At the DFT-r2SCAN level, Co₃Mn₂Ge (P-3m1, No. 164) shows a local magnetic moment on Ge of -0.06 μB.
At the MACE-MPA-0 (machine-learned potential) level, Na2NiO3 (C2/m) (on the lattice of Na2PdO3) shows a bulk modulus B of 41 GPa.
At the DFT-HSE06 level, trirutile ZnSb₂O₆ shows a computed energy band gap of 2.83 eV. When it is measured, the optical gap is 3.38 eV (the weak onset of a forbidden direct transition, at an unstated temperature, from a Tauc plot, on a single crystal).
At the r²SCAN+rVV10 level, CuYBaTe₃ (Cmcm, No. 63) shows a bulk modulus B of 42 GPa.
At the r²SCAN+U level, MoBiF₆ (R-3, No. 148) shows an absolute local spin moment on Mo including SOC of 1.76 μB and a net spin magnetisation including spin-orbit coupling of 2.99 μB per formula unit.
At the DFT-r2SCAN level, Ir₄La₈Ba (C2/m, No. 12) shows an elastic stiffness C11 of 47.8 GPa, an elastic stiffness C12 of 24.5 GPa, an elastic stiffness C13 of 17.7 GPa, an elastic stiffness C22 of 69.2 GPa, an elastic stiffness C23 of 28.5 GPa and an elastic stiffness C33 of 45.5 GPa.
According to DFT-r2SCAN, IrInSr₂O₆ (Fm-3m, No. 225) has a magnetic transition temperature from mean-field theory (MFT) of 191 K, an asymptotic Curie temperature of 191 K and a magnon bandwidth of 100 meV.
At the DFT-r2SCAN level, TbNaSeS (R3m, No. 160) (remark: 4f levels left out) shows a ΔE_hull of 5 meV per atom and a ρ_calc of 5.02 g/cm^3.
At the HSE06 + SOC level, p-type carriers in AlIn₂F₉ (P321, No. 150) shows a S (300 K, doping 1e+18 cm⁻³) of 805 μV/K, a S (300 K, doping 1e+19 cm⁻³) of 607 μV/K, a S (300 K, doping 1e+20 cm⁻³) of 409 μV/K and a S (300 K, doping 1e+21 cm⁻³) of 210 μV/K.
According to DFT-r2SCAN, TaPdAu2 (P21/m) has a N(E_F) with SOC of 0.49 per eV per atom.
According to DD-RSH-CAM, Ba2BiBr (R-3m) has a computed lowest direct band-gap energy E_dir of 1.734 eV.
According to r²SCAN+rVV10, amorphous silicon lanthanum oxide (Si₀.₆₆La₀.₃₄O₁.₈₃) (remark: a learned potential made the glass) has an average La Born effective charge Z* of 3.97 e, an average O Born effective charge Z* of -1.91 e and an average Si Born effective charge Z* of 3.26 e.
According to DFT-r2SCAN, Co₂KSe₂ (I4/mmm, No. 139) has a Δa/a (%) per 1% ΔV/V of 0.26 and an axial strain ε_c (%) at a volume strain of 1% of 0.49.
According to r²SCAN+rVV10, Si₃Ge(112) [P-4m2] [diamond structure (110)] on top of AlGaN₂(100) [Pmc2₁] [wurtzite (11-20)] has a separation work of 2.45 J/m2, a minimum atom–atom distance between film and substrate of 1.78 Å and an interfacial dipole of 0.579 eV.
At the DFT-PBEsol level, Co4Pd6Pt4Zn (I4/mmm) shows a ρ_calc of 14.07 g/cm^3, an E_compound − E_competing phases of 41 meV per atom and a DOS at the Fermi level of 0.95 per eV per atom.
At the r²SCAN + SOC level, p-type carriers in AlNaSi₂O₆ jadeite (remark: The holes are so heavy that they may hop rather than move in bands, which the calculation assumes) shows a maximum power factor divided by relaxation time at room temperature of 13 ×10¹⁰ W/(m K² s), a maximum power factor divided by relaxation time at 600 K of 20 ×10¹⁰ W/(m K² s) and a maximum power factor divided by relaxation time at 900 K of 21 ×10¹⁰ W/(m K² s).